Formula; Symmetry; System; measured; Theory; Result
NaTi2Se3; P-3m1; -; -; r²SCAN; "mass density 4.77 g/cc; energy above the convex hull of competing phases 49 meV/atom; cohesive energy of the solid 4.31 eV atom⁻¹; electronic DOS g(EF) 0.71 per eV per atom"
Chevrel phase LiMo₆S₈; -; -; -; r²SCAN; "mass density 5.10 g/cc; energy above the convex hull of competing phases 28 meV/atom; cohesive energy of the solid 4.82 eV atom⁻¹; electronic DOS g(EF) 0.52 per eV per atom"
zirconium cobalt silicide (Zr₂Co₃Si); P6₃/mmc; -; -; r²SCAN; "mass density 7.87 g/cc; energy above the convex hull of competing phases 48 meV/atom; cohesive energy of the solid 5.52 eV atom⁻¹; electronic DOS g(EF) 0.75 per eV per atom"
yttrium bismuth thorium oxide (Y₂BiThO₄); P4/mmm; -; -; r2SCAN+rVV10; "mass density 7.87 g/cc; energy above the convex hull of competing phases 18 meV/atom; cohesive energy of the solid 7.07 eV atom⁻¹; electronic DOS g(EF) 0.07 per eV per atom"
LuZr₂SbO₄; P4/mmm; -; -; r²SCAN; "mass density 7.65 g/cc; cohesive energy of the solid 6.78 eV atom⁻¹; electronic DOS g(EF) 0.219 per eV per atom"
strontium osmium oxide (Sr₂Os₂O₇); Imm2; -; -; r²SCAN; "mass density 7.67 g/cc; energy above the convex hull of competing phases -5 meV/atom; cohesive energy of the solid 5.60 eV atom⁻¹"
CrNi3B5; Cmcm; -; -; r²SCAN; "mass density 6.63 g/cc; energy above the convex hull of competing phases 14 meV/atom; cohesive energy of the solid 5.66 eV atom⁻¹; electronic DOS g(EF) 0.29 per eV per atom"
Pd3Cu2Ge4; P63/mmc; -; -; r²SCAN; "mass density 8.61 g/cc; energy above the convex hull of competing phases 142 meV/atom; cohesive energy of the solid 4.09 eV atom⁻¹; electronic DOS g(EF) 0.40 per eV per atom"
barium phosphide (BaP₃); C2/m; -; -; r2SCAN+rVV10; "mass density 3.89 g/cc; energy above the convex hull of competing phases -41 meV/atom; cohesive energy of the solid 4.07 eV atom⁻¹"
Sr-Ag-In compound SrAg₄In; P6̄2m; ISPIN = 1; -; r²SCAN; "mass density 7.74 g/cc; cohesive energy of the solid 2.82 eV atom⁻¹; electronic DOS g(EF) 0.42 per eV per atom"
calcium lanthanum osmium silicide (CaLaOs₄Si₄); P4/mmm; -; -; r2SCAN+rVV10; "mass density 10.08 g/cc; energy above the convex hull of competing phases 8 meV/atom; cohesive energy of the solid 6.66 eV atom⁻¹; electronic DOS g(EF) 0.56 per eV per atom"
UCo4B4; P42/nmc; -; density 9.39 g/cm³ (CeCo4B4 type, X-ray diffraction); r²SCAN; "mass density 9.76 g/cc; energy above the convex hull of competing phases 17 meV/atom; cohesive energy of the solid 5.80 eV atom⁻¹; electronic DOS g(EF) 0.52 per eV per atom"
HP3-SiS₂; -; -; "a = 5.42, c = 8.718 Å (diffraction); SiS2 (orthorhombic, Ibam): density 2.02 g/cm³"; PBEsol; "mass density 2.353 g/cc; avg. NN distance rNN 2.141 Å; a-axis length 5.499 Å; cell parameter along the c axis 8.606 Å; mean bond length between the S site and its 2 nearest neighbours 2.141 Å"
niobium vanadium nickel boride (NbVNi₂B₂); P2₁/m; -; -; r²SCAN; "mass density 7.68 g/cc; cohesive energy of the solid 6.05 eV atom⁻¹; electronic DOS g(EF) 0.16 per eV per atom"
lithium iron ruthenium oxide (Li₂Fe₃RuO₈); C2/m; -; -; r2SCAN+U; "mass density 4.74 g/cc; energy above the convex hull of competing phases 37 meV/atom"
Ag-Cu-Sn compound Ag₂CuSn; I4̄m2; -; -; PBEsol; "mass density 9.823 g/cc; avg. NN distance rNN 2.854 Å; a-axis length 4.134 Å; cell parameter along the c axis 7.875 Å; mean bond length between the Sn site and its 12 nearest neighbours 2.877 Å"
zinc-blende ZnS; F4̄3m; -; density 4.087 g/cm³ (cubic (-43m), single crystal), cohesive energy 3.17 eV per atom (β, 298 K); r²SCAN; "mass density 4.13 g/cc; energy above the convex hull of competing phases -600 meV/atom; cohesive energy of the solid 3.18 eV atom⁻¹"
Na-Sr-Pt compound NaSrPt₂; P6̄m2; -; -; r2SCAN+rVV10; "mass density 8.17 g/cc; energy above the convex hull of competing phases 254 meV/atom; cohesive energy of the solid 4.27 eV atom⁻¹; electronic DOS g(EF) 0.49 per eV per atom"
Cs4BeP2; R-3m; -; -; r2SCAN+rVV10; "mass density 3.61 g/cc; energy above the convex hull of competing phases -65 meV/atom; cohesive energy of the solid 2.54 eV atom⁻¹"
Ni2CuSb; Fm-3m; -; -; r²SCAN; "mass density 9.67 g/cc; energy above the convex hull of competing phases 67 meV/atom; cohesive energy of the solid 4.00 eV atom⁻¹; electronic DOS g(EF) 0.47 per eV per atom"
Ni₂SeBr₂; P3̄m1; -; -; r2SCAN+rVV10; "mass density 5.84 g/cc; energy above the convex hull of competing phases 17 meV/atom; cohesive energy of the solid 3.64 eV atom⁻¹"
uranium ruthenium germanide (U₄Ru₇Ge₆); Im3̄m; -; -; r²SCAN; "mass density 12.00 g/cc; energy above the convex hull of competing phases -46 meV/atom; cohesive energy of the solid 5.83 eV atom⁻¹; electronic DOS g(EF) 1.12 per eV per atom"
orthoferrite TbFeO₃; -; -; density 7.66 g/cm³ (orthorhombic perovskite); r2SCAN+U; "mass density 7.69 g/cc; energy above the convex hull of competing phases -21 meV/atom"
Hf₃Si₂N₆; P3̄m1; -; -; r²SCAN; "mass density 8.72 g/cc; energy above the convex hull of competing phases 174 meV/atom; cohesive energy of the solid 6.66 eV atom⁻¹; electronic DOS g(EF) 0.17 per eV per atom"